Computed values

When triclinic CuNiSe₂ (space group P1̄) is calculated with r2SCAN meta-GGA, the average volume per atom is 16.6 Å³/atom.
When tetragonal NH₄CuCl₃ (space group P4̄m2) is calculated with r2SCAN+U, the average volume per atom is 12.6 Å³/atom.
We ran rev-vdW-DF2 on monoclinic LiFeI₄ (space group P2/m) and found that its average volume per atom is 30.8 Å³/atom.
We ran r2SCAN meta-GGA on orthorhombic BaLa₂ScO₅ (space group Immm) and found that its average volume per atom is 16.2 Å³/atom.
We ran PET-OMAD-S (machine-learned potential) on cubic CsPbBr₃ (space group Pm3̄m) (uniaxial [001] strain of -3%) and found that its average volume per atom is 39.5 Å³/atom. Experimentally, unstrained CsPbBr3 (Pm-3m) has a volume of 40.45 Å³/atom (diffraction).
We ran PET-OMat-S (machine-learned potential) on tetragonal Sc₂Ni₁₁AuIn₂ (space group I4/mmm) and found that its average volume per atom is 13.3 Å³/atom.
We ran r2SCAN meta-GGA on CaSc4Ga5 (space group P4/mmm) and found that its average volume per atom is 19.6 Å³/atom.
We ran vdW-DF2 on hexagonal Ni₆HfGe₄ (space group P6̄m2) and found that its average volume per atom is 14.5 Å³/atom.
We ran r2SCAN meta-GGA on cubic Ti₃AuN (space group Pm3̄m) and found that its average volume per atom is 13.9 Å³/atom.
When a random alloy of Ni0.5Mg0.5O (space group Fm-3m) is calculated with r2SCAN+U, the average volume per atom is 9.2 Å³/atom.
When triclinic Ni₂Pt₃ (space group P1̄) is calculated with r2SCAN meta-GGA, the average volume per atom is 13.7 Å³/atom.
We ran r2SCAN+rVV10 on GdUH2I4 (space group P-6m2) and found that its average volume per atom is 27.6 Å³/atom.
We ran r2SCAN meta-GGA on tetragonal K₂AcReN₄ (space group I4̄) and found that its average volume per atom is 20.8 Å³/atom.
We ran DFT-LDA on rhombohedral ordered GaAs₀.₈Sb₀.₂ (space group R3m) and found that its average volume per atom is 23.3 Å³/atom.
When β-W is calculated with DFT-LDA, the average volume per atom is 15.6 Å³/atom. Experimentally, it has a volume of 16.42 Å³/atom (diffraction).
When Ni2O(BO3) (space group Pnma) is calculated with r2SCAN+U, the average volume per atom is 9.1 Å³/atom.